Crystal & Symmetry & Case & Theory & Result & observed \\
\hline
SiGe & R-3m, no. 166 & - & PBEsol & Debye temperature (elastic) 449.4 K & - \\
Tl3VS4 & I-43m, no. 217 & - & r2SCAN & formation energy from the elements -0.74 eV atom⁻¹ & - \\
ZnSe & - & - & PBEsol & lattice constant a 5.630 Å; theoretical density 5.371 g/cm3; avg. NN distance rNN 2.438 Å; min. Zn–1NN distance 2.438 Å; maximum distance from Zn to its first-shell neighbors 2.438 Å & a = 5.667 Å (zinc blende, 300 K), density = 5.27 g/cm³ (zincblende) \\
MnAl2O4 spinel & Fd-3m, no. 227 & neutral manganese vacancy, relative to the pure elements, supercell of 56 atoms & PBE & ΔEf 3.29 eV & - \\
MgCdZn2Te4 & I-4, no. 82 & - & r2SCAN+rVV10 & theoretical density 5.22 g/cm3; decomposition energy ΔEd (compound minus competing phases) 9 meV per atom; cohesive energy 2.71 eV atom⁻¹ & - \\
LuFeB2 & Pnma, no. 62 & - & a learned potential, Reuss's bound at 300 K, on a structure that the potential relaxed and DFT didn't & KR (300 K, MLIP) 157.2 GPa & - \\
YMnO3 & R3, no. 146 & - & r2SCAN+U & mean atomic volume 11.6 Å^3/atom & YMnO3 (P63cm): volume = 12.41 Å³/atom (293 K, diffraction) \\
Mg7Ni2O10 & P4/mmm, no. 123 & - & r2SCAN & mean atomic volume 9.4 Å^3/atom & - \\
LaTiO3(OH) & Aem2 & - & r2SCAN+rVV10 & theoretical density 4.95 g/cm3; decomposition energy ΔEd (compound minus competing phases) 109 meV per atom; cohesive energy 6.30 eV atom⁻¹ & - \\
Cs2KLuF6 & Fm-3m & - & r2SCAN+rVV10 & theoretical E_gap 6.29 eV & - \\
Li3TiV2O6 & C2/m, no. 12 & - & r2SCAN+U & theoretical density 4.08 g/cm3; decomposition energy ΔEd (compound minus competing phases) 9 meV per atom & - \\
Li3SmMg4 & I-42d & - & r2SCAN & theoretical density 2.41 g/cm3; decomposition energy ΔEd (compound minus competing phases) 63 meV per atom; DOS at the Fermi level 0.70 per eV per atom & - \\
Mn5S6 & C2/m & - & r2SCAN & formation energy from the elements -1.00 eV atom⁻¹ & - \\
BaMg2Sb2 & P-3m1 & - & PBEsol & harmonic average of the effective mass of holes over crystal directions 0.224 m₀; Hill shear modulus 25.78 GPa; Young's modulus E in the Hill approximation 63.54 GPa; stiffness matrix element C11 75.04 GPa; stiffness matrix element C12 23.34 GPa & - \\
BaCd2Ge2 & I4/mmm, no. 139 & - & r2SCAN & theoretical E_gap 0.00 eV & - \\
Ni2AgGe & Fm-3m, no. 225 & - & PET-OMat-S (machine-learned potential) & lowest q = 0 optical phonon frequency ν_opt (minus sign if imaginary) 143.7 cm^-1 & - \\